formula, space group, case, observed, theory, result
tetragonal BaO2, -, under 7.5 GPa, -, PBE+D3(BJ), harmonic mean of the directional hole effective masses 2.767 m₀
MgHg2Te3, "I-4m2, tetragonal", -, -, HSE06@PBE, calculated E_gap 0.9 eV
CuGaI4, "I-4, tetragonal", -, -, r2SCAN, electronic part of the relative permittivity (εel) 4.87
HfNI, "P4/nmm, tetragonal", (001) facet, -, r²SCAN+D4, surface energy γ 0.1 J/m2
FeB, "I4_1/amd, tetragonal", -, FeB (Pnma): formation enthalpy -70 kJ/mol (approximate value), LDA, formation energy per atom -0.4 eV per atom
Na2PbCl6, P312, -, -, r2SCAN, atomic volume 27 Å³/atom
wurtzite ZnO, P63mc, -, "band gap 3.28 eV (powder, 300 K, photoluminescence)", GW (G₀W₀@PBE), calculated smallest valence-to-conduction band gap at the same k-point 1.897 eV
beta-Y2Si2O7, C2/m, -, -, HSE06, calculated minimum direct energy gap 6.60 eV
TaRu3B, Pm-3m, -, -, isotropic Eliashberg theory in PBEsol, isotropic Eliashberg Tc 0.0 K
LuMgGaO4, "R3m, rhombohedral", -, -, r2SCAN, atomic volume 12 Å³/atom
Ba2TiPoO6, "Fm-3m, cubic", -, -, r²SCAN+rVV10, atomic volume 15 Å³/atom
Al, "Fm-3m, cubic", uniaxially strained by -0.5% along [110], "unstrained Al (Fm-3m): band gap 0 eV (a metal, no gap)", revPBE, calculated E_gap 0.0 eV
Ge2V2Te5, P-3m1, P-3m1 order with 0% unlike pairs, -, rVV10, net spin moment 0.6 μ_B/atom
Nb3ZrN4, "P-6m2, hexagonal", -, -, PBEsol, lowest q = 0 optical phonon frequency ν_opt (minus sign if imaginary) 120.2 cm-1; basal-plane resistivity due to electron-phonon scattering at room temperature 17.47 μΩ-cm; phonon-limited electrical resistivity ρc at room temperature 75.86 μΩ-cm; total EPC strength λ 0.194; mean free path of electrons at room temperature 12.91 nm
alpha-Na2UO4, -, -, -, r2SCAN, ε(0) 10
AgYS2, "I4_1md, tetragonal", -, -, HSE06, calculated minimum direct energy gap 3.15 eV